DFT results

## ordered CdBeS1.5Se0.5 (space group Amm2, orthorhombic), at a pressure of 5 GPa
r²SCAN results
static dielectric constant κ: 8.7

## TiNbO4 (space group I4_1md, tetragonal)
PBEsol+U results
static dielectric constant κ: 115.0

## lithium metasilicate (space group Cmc2_1, orthorhombic)
GGA-PBEsol results
static dielectric constant κ: 6.3
experiment: static permittivity 6.7 (1 kHz to 10 MHz)

## silica (space group Ibam, orthorhombic), (010) in-plane biaxial strain of -2.4%
GGA-PBEsol results
static dielectric constant κ: 4.7
experiment: unstrained SiO2 (amorphous, fused quartz): static permittivity 3.9 (at 1 MHz)

## BaCdAs2O7 (space group P-1, triclinic)
r²SCAN results
static dielectric constant κ: 10.3

## orthorhombic nickel(II) arsenate
r²SCAN+U and HSE06 results
static dielectric constant κ: 8.0

## La3NOSe2 (space group C2/m, monoclinic)
GGA-PBEsol results
static dielectric constant κ: 21.1

## Ba3YIrO6 (space group R-3c, rhombohedral)
r²SCAN results
static dielectric constant κ: 15.0

## K4GeSe4 (space group Pnma, orthorhombic)
r²SCAN+rVV10 results
static dielectric constant κ: 8.2

## silicon oxide phosphate (space group R-3, rhombohedral)
r²SCAN results
static dielectric constant κ: 5.2

## Ca6SeSTe4 (space group C2/m)
GGA-PBEsol results
static dielectric constant κ: 12.8

## CaSi2B2O8 (space group Pnma)
r²SCAN results
static dielectric constant κ: 7.0
experiment: static permittivity 6.74 (by parallel-plate capacitance, on a single crystal)